r2SCAN meta-GGA predicts that ScFe4Ge2 (P42/mnm, no. 136) has an energy above hull of 74 meV/atom, a cohesive energy of 4.58 eV/atom, a states at Fermi level of 0.62 per eV per atom, an unenhanced Sommerfeld coefficient of 10.29 mJ/(mol K²) and a density of 6.91 g/cm³.
r2SCAN, quasi-harmonic to first order, at constant pressure, with the electrons' part, if any predicts that Zr5Al3 (I4/mcm, no. 140) has a heat capacity at constant pressure at 300 K by r2SCAN of 190.4 J/(mol K).
r2SCAN+rVV10 gives SbS2 (C2/m) an isochoric heat capacity (50 K) of 22.8 J/(mol K), an isochoric heat capacity (100 K) of 44.4 J/(mol K), an isochoric heat capacity (200 K) of 62.7 J/(mol K), an isochoric heat capacity (298 K) of 68.7 J/(mol K), an isochoric heat capacity (600 K) of 73.2 J/(mol K) and an isochoric heat capacity (1000 K) of 74.1 J/(mol K).
r2SCAN meta-GGA gives CaAgSi (P-6m2, no. 187) an energy above hull of 22 meV/atom, a cohesive energy of 3.63 eV/atom, a states at Fermi level of 0.15 per eV per atom, an unenhanced Sommerfeld coefficient of 1.05 mJ/(mol K²) and a density of 4.63 g/cm³.
r2SCAN meta-GGA predicts that Y2V3Ge4 (P21/c, no. 14) has an energy above hull of 0.0 meV/atom, a cohesive energy of 4.86 eV/atom, a states at Fermi level of 0.38 per eV per atom, an unenhanced Sommerfeld coefficient of 8.01 mJ/(mol K²) and a density of 6.48 g/cm³.
r2SCAN meta-GGA predicts that Y6MgPd2 (Immm, no. 71) has an energy above hull of 12 meV/atom, a cohesive energy of 4.29 eV/atom, a states at Fermi level of 0.93 per eV per atom, an unenhanced Sommerfeld coefficient of 19.71 mJ/(mol K²) and a density of 5.21 g/cm³.
PBEsol+DMFT gives Co2GaGe2 (P-3m1) an electronic heat capacity coefficient γ of 4.480 mJ/(mol K²).
PBEsol+DMFT gives a (110)-oriented VMn2As surface (Fm-3m, no. 225) (4.0 Å film) an electronic heat capacity coefficient γ of 43.72 mJ/(mol K²).
PBEsol+DMFT gives Cr2Mn3Al (P4/mmm, no. 123) an electronic heat capacity coefficient γ of 12.588 mJ/(mol K²).
PBEsol+DMFT gives Gd2CuO4 (I4/mmm) (at 8 GPa) an electronic heat capacity coefficient γ of 3.248 mJ/(mol K²).
PBEsol+DMFT gives a (110)-oriented Ti2InAl surface (P4/mmm, no. 123) (4.1 Å film) an electronic heat capacity coefficient γ of 69.36 mJ/(mol K²).
r2SCAN meta-GGA predicts that Ba2SrCaCu (P4/mmm, no. 123) has an energy above hull of 88 meV/atom, a cohesive energy of 2.34 eV/atom, a states at Fermi level of 0.79 per eV per atom, an unenhanced Sommerfeld coefficient of 9.25 mJ/(mol K²) and a density of 3.20 g/cm³.
PBEsol+DMFT gives ZrPd2P2 (P-3m1, no. 164) an electronic heat capacity coefficient γ of 8.170 mJ/(mol K²).
r2SCAN meta-GGA predicts that Ba2Sc2O5 (Pnma, no. 62) has an isochoric heat capacity (50 K) of 37.8 J/(mol K), an isochoric heat capacity (100 K) of 91.8 J/(mol K), an isochoric heat capacity (200 K) of 158.4 J/(mol K), an isochoric heat capacity (298 K) of 187.2 J/(mol K), an isochoric heat capacity (600 K) of 213.3 J/(mol K) and an isochoric heat capacity (1000 K) of 220.5 J/(mol K).
r2SCAN meta-GGA gives La6Ag5Ga (Immm) an energy above hull of 16 meV/atom, a cohesive energy of 3.72 eV/atom, a states at Fermi level of 0.90 per eV per atom, an unenhanced Sommerfeld coefficient of 25.3 mJ/(mol K²) and a density of 7.22 g/cm³.
PET-MAD, harmonic, on a structure that the potential relaxed and DFT didn't predicts that CaLaO2 (P-3m1, no. 164) has a ratio of the lowest phonon gap's upper edge to its lower (1 if there is no gap) by a learned potential of 1, a zero-point energy by a learned potential of 45.3 meV per atom and a vibrational entropy at 298 K by a learned potential of 99.6 J/(mol K).
r2SCAN, harmonic predicts that Cu3Ta4O12 (Im-3) has a ratio of the lowest phonon gap's upper edge to its lower (1 if there is no gap) by r2SCAN of 1, a zero-point energy by r2SCAN of 61.1 meV per atom and a vibrational entropy at 298 K by r2SCAN of 408 J/(mol K).
r2SCAN meta-GGA predicts that CdZn3O4 (P3m1) has an isochoric heat capacity (50 K) of 38.4 J/(mol K), an isochoric heat capacity (100 K) of 78.4 J/(mol K), an isochoric heat capacity (200 K) of 134.4 J/(mol K), an isochoric heat capacity (298 K) of 163.2 J/(mol K), an isochoric heat capacity (600 K) of 188.8 J/(mol K) and an isochoric heat capacity (1000 K) of 195.2 J/(mol K).
r2SCAN meta-GGA predicts that Pb-substituted AuSn (1 of 10 Sn sites) has a volume change on forming from the elements of 2.25 %, a heat of formation of -0.183 eV/atom and an energy above competing phases of -0.0025 eV/atom.
DFT (PBEsol) gives Hf2Zr2CN3 (Pmmm, no. 47) a lowest optical phonon at the zone centre (negative if imaginary) of 105.0 cm⁻¹, a mean linear thermal expansion coefficient at 300 K of 5.923 10⁻⁶/K, a mean Grüneisen parameter at 300 K of 1.751, a heat capacity at constant pressure at 300 K of 157.84 J/(mol K) and an entropy at 298.15 K of 157.68 J/(mol K).
PBEsol+DMFT gives a (10-10)-oriented WCo5 surface (P-62m, no. 189) (7.5 Å film) an electronic heat capacity coefficient γ of 85.26 mJ/(mol K²).
PBEsol+DMFT gives a (11-20)-oriented ZrCo2P2 surface (P-3m1, no. 164) (3.6 Å film) an electronic heat capacity coefficient γ of 30.105 mJ/(mol K²).
r2SCAN meta-GGA gives BaAu2GaSn (I-4m2) an energy above hull of 43 meV/atom, a cohesive energy of 3.59 eV/atom, a states at Fermi level of 0.46 per eV per atom, an unenhanced Sommerfeld coefficient of 5.45 mJ/(mol K²), a density of 9.61 g/cm³ and a formation energy with spin-orbit coupling of -0.604 eV/atom.
r2SCAN+rVV10 gives a-TiO2-SiO2-Ta2O5 (37.3 mol% SiO2 and 13 mol% Ta2O5, balance TiO2) (remark: a learned potential made the glass) a vibrational entropy at 300 K of 2.06 k_B per atom and a zero-point energy of 83.9 meV/atom.
r2SCAN meta-GGA predicts that Sc3MgN (C2/m, no. 12) has an energy above hull of 73 meV/atom, a cohesive energy of 4.54 eV/atom, a states at Fermi level of 0.53 per eV per atom, an unenhanced Sommerfeld coefficient of 6.20 mJ/(mol K²) and a density of 3.02 g/cm³.
PBEsol+DMFT gives HfZrMo2 (Fm-3m, no. 225) an electronic heat capacity coefficient γ of 20.188 mJ/(mol K²).
r2SCAN+rVV10 predicts that NbNi2TeSe (Pnma, no. 62) has an energy above hull of 8 meV/atom, a cohesive energy of 4.87 eV/atom, a states at Fermi level of 0.59 per eV per atom, an unenhanced Sommerfeld coefficient of 6.95 mJ/(mol K²), a density of 7.48 g/cm³ and a formation energy with spin-orbit coupling of -0.510 eV/atom.
DFT (PBEsol) predicts that NiS (Fm-3m) has a mean linear thermal expansion coefficient at 300 K of 14.16 10⁻⁶/K, a mean Grüneisen parameter at 300 K of 2.144, a heat capacity at constant pressure at 300 K of 48.76 J/(mol K) and an entropy at 298.15 K of 63.46 J/(mol K). Measurements on NiS (R3m) find a linear thermal expansion coefficient of 14.5 10⁻⁶/K (295 K). Measurements on NiS (trigonal, R3m) find a standard entropy of 53 J/(mol K) (298 K). Measurements on NiS (γ, R3m) find a heat capacity of 47.1 J/(mol K) (298.15 K).
r2SCAN meta-GGA gives Y2Rh2Sn (C2/c, no. 15) an energy above hull of 11 meV/atom, a cohesive energy of 5.39 eV/atom, a states at Fermi level of 0.70 per eV per atom, an unenhanced Sommerfeld coefficient of 8.25 mJ/(mol K²), a density of 7.83 g/cm³ and a formation energy with spin-orbit coupling of -0.907 eV/atom.
r2SCAN meta-GGA predicts that Fr3RbHg2F9 (P-3m1, no. 164) has an energy above hull of 9 meV/atom, a states at Fermi level of 0.20 per eV per atom, an unenhanced Sommerfeld coefficient of 7.0 mJ/(mol K²), a density of 6.93 g/cm³ and a formation energy with spin-orbit coupling of -2.263 eV/atom.
r2SCAN+rVV10 gives SiAsS (P-1, no. 2) a vibrational entropy (50 K) of 9.9 J/(mol K), a vibrational entropy (100 K) of 27.3 J/(mol K), a vibrational entropy (200 K) of 58.5 J/(mol K), a vibrational entropy (298 K) of 82.2 J/(mol K), a vibrational entropy (600 K) of 130.2 J/(mol K) and a vibrational entropy (1000 K) of 167.4 J/(mol K).
PBEsol+DMFT at 600 K with a fixed double counting gives Ti10OsSb5 (I422) a magnetic ions' share of the states at the poorer edge of the gap by DMFT, taken as 0 if there is no gap or a wide band sets it of 0.00 % and an electronic heat capacity coefficient by DMFT of 31.4 mJ/(mol K²).